First-principles data

YCu3Sc2S6 (P31m) by an optimally tuned hybrid with spin-orbit coupling => computed band gap 2.38 eV
HfFe2B2 (I4/mmm) by r2SCAN => bulk modulus 231 GPa
a-Sn₀.₆Zr₀.₄O₂/4H-SiC gate stack by r²SCAN with hybrid band edges (remark: a learned potential made the glass) => hole barrier 1.989 eV
WMoSe4 (P-6m2), holes by HSE06+SOC => Seebeck coefficient at 900 K (doping 1e+18 per cm³) 624 μV/K, Seebeck coefficient at 900 K (doping 1e+19 per cm³) 432 μV/K, Seebeck coefficient at 900 K (doping 1e+20 per cm³) 239 μV/K, Seebeck coefficient at 900 K (doping 1e+21 per cm³) 90 μV/K
cubic Au₃NbTe₄ (P4̄3m, No. 215) by r²SCAN+SOC (remark: The undoped crystal's own electrons and holes change the coefficient by 10 μV/K or more up to 10¹⁸ per cm³ at 900 K, and the second set's often at heavier doping and lower temperature too. Those values hang on the gap, and on giving electrons and holes the same relaxation time. r2SCAN usually makes a gap too narrow. HSE06 gives these bands a gap of 1.46 eV) => undoped conductivity over relaxation time (600 K) 0.00033 ×10¹⁸ per Ω m s, undoped conductivity over relaxation time (900 K) 0.020 ×10¹⁸ per Ω m s
stannite Cu₂ZnSiS₄ (I4̄2m, No. 121), Zn monovacancy, in the growth that favours it most by r²SCAN with HSE06 band edges (remark: further charges may be stable) => formation energy with Fermi level in mid gap 0.15 eV
monolayer HfS₂ on a Ti₃C₂Cl₂ electrode by r²SCAN+rVV10 with HSE06 band edges (remark: this method failed a lab check: a barrier's change between two contacts, against spectra) => electron barrier 0.252 eV, hole barrier 1.80 eV
cubic Cu₄AgSn (F4̄3m, No. 216) by r2SCAN => plasma frequency 6.71 eV, rms Fermi velocity 7.93 ×10⁵ m/s, resistivity times mean free path 9.34 ×10⁻¹⁶ Ω m²
rhombohedral SrCoO₃ (R3̄m, No. 166) by r²SCAN+U => magnetisation 0.63 T, spin polarisation at Fermi level -9 %; vs experiment: SrCoO3 (cubic perovskite, Pm-3m): saturation moment per atom 0.5 μB
tetragonal MgAg₂SiSe₄ (I4̄, No. 82) by LDA (remark: doubtful) => hole mass (harmonic mean over directions) 0.417 m_e
orthorhombic Ta₂C (Pnma, No. 62) by r2SCAN => mean Bader basin volume (Ta) 15.1 Å³, mean Bader basin volume (C) 11.1 Å³
monoclinic TaW (Cm, No. 8) by PBEsol+SOC => electron phonon coupling lambda 0.30, three lowest branches share of lambda 22 %, superconducting temperature 0.00 K, superconducting temperature anisotropic 0.00 K, Sommerfeld coefficient with phonon enhancement 3.8 mJ/(K² mol of formula units), states of both spins at Fermi level 0.63 per eV per atom
orthorhombic TaNb₂VN₄ (Pmm2, No. 25) by r²SCAN+SOC => formation energy -1.29 eV per atom
YAuO2 (P63/mmc) by r2SCAN (remark: doubtful) => hole mass (harmonic mean over directions) 0.854 m_e
Te4As3PI4 (P3m1), +2.4% uniaxial strain along [1-100], other dimensions held by ωB97X => computed band gap 4.72 eV
triclinic C₁₃H₁₂Cl₃N₃Zn (P1̄, No. 2) by HSE06 => computed least direct gap 2.46 eV, computed band gap with spin-orbit coupling 2.46 eV
AgMg2GeTe4 (I-42m) by r²SCAN+rVV10 => absorption of a small sphere in water (400 to 700 nm) 6.4 μm²/μm³, absorption of a small sphere in water (700 to 1350 nm) 3.6 μm²/μm³
B1 LaSe (111) surface, terminated by half a layer of Se, with La beneath by r²SCAN+rVV10 => tensile surface stress averaged over directions 0.5 N/m
monoclinic Be₂HgSe₃ (Cc, No. 9) by r2SCAN => formation energy -0.66 eV per atom
BiScS3 (P21/m), (001) surface, ending in S over Bi, from the bulk band edges by HSE06 => surface ionization energy 6.22 eV
monoclinic Y₃PdTe₂ (C2/m, No. 12) by r²SCAN+rVV10 => plasma frequency 2.00 eV, rms Fermi velocity 2.74 ×10⁵ m/s, resistivity times mean free path 36.4 ×10⁻¹⁶ Ω m², lowest plasma frequency 1.84 eV, highest plasma frequency 2.15 eV, resistivity times mean free path along best axis 32.8 ×10⁻¹⁶ Ω m²
monoclinic ordered In₀.₅Ga₀.₅F₂ (C2/m, No. 12) by r2SCAN => distance to the next valence band 1.41 eV
non-crystalline Hf₀.₇₃Ta₀.₂Al₀.₀₇O₂.₀₆₅ by r²SCAN+rVV10 (remark: a learned potential made the glass) => density 8.823 g/cm³, Young's modulus 145.472 GPa, mean coordination of the cations 6.253, mean bond length 2.072 Å, formation energy -3.546 eV/atom
monoclinic CaMgGe₂S₆ (C2/c, No. 15) by HSE06 => computed band gap 2.35 eV
monoclinic LiCmO₂ (P2₁/c, No. 14) by r2SCAN => hole mass (along b) 6.1 m_e, hole mass (at 13° from c) 6.1 m_e, hole mass (at 13° from the normal to the bc plane) 16 m_e
α-SnS (Pnma, No. 62) by r²SCAN+SOC (remark: The undoped crystal's own electrons and holes change the coefficient by 10 μV/K or more up to 10¹⁸ per cm³ at 900 K, and the second set's often at heavier doping and lower temperature too. Those values hang on the gap, and on giving electrons and holes the same relaxation time. r2SCAN usually makes a gap too narrow. HSE06 gives these bands a gap of 1.17 eV) => undoped conductivity over relaxation time (600 K) 0.00051 ×10¹⁸ per Ω m s, undoped conductivity over relaxation time (900 K) 0.023 ×10¹⁸ per Ω m s
triclinic DyPSe₃S (P1̄, No. 2), S monovacancy, in the growth that favours it most by r²SCAN+rVV10 with HSE06 band edges (remark: further charges may be stable) => formation energy with Fermi level at valence band top (charge +2) 0.81 eV, formation energy with Fermi level at valence band top (charge +1) 0.51 eV, formation energy with Fermi level at valence band top (charge 0) 1.25 eV
a-Fe₀.₆₈Ni₀.₁Mo₀.₀₄Si₀.₀₂B₀.₁₆ by r2SCAN (remark: a learned potential made the glass; this method failed its lab check) => vibrational thermal conductivity at 300 K 0.89 W/(m K)
ordered Hf₀.₅Zr₀.₅O₂ (Pc, No. 7), complex formed by a La dopant on a Zr site and a Sr dopant on a Hf site, an ordered alloy by HSE06 => metastable transition level above valence band (-1/-2) 1.83 eV, metastable transition level below conduction band (-1/-2) 3.75 eV, metastable transition level above valence band (-2/-3) 1.05 eV, metastable transition level below conduction band (-2/-3) 4.53 eV
tetragonal Cu₃Rh₂Ir₆PS₁₆ (I4̄2m, No. 121) by HSE06 => density 7.21 g/cm³, energy above competing phases 110 meV/atom
monoclinic Rh₅Pb (P2/m, No. 10) by PET-OMAD-S (machine-learned potential) => volume 14.9 Å³ per atom
tetragonal Y₂MnAuC (P4/mmm, No. 123) by r2SCAN => states at the Fermi level per eV per atom of its element (Y 4d) 0.45, states at the Fermi level per eV per atom of its element (Mn 3d) 0.18, states at the Fermi level per eV per atom of its element (Au 5d) 0.064, states at the Fermi level per eV per atom of its element (C 2p) 0.071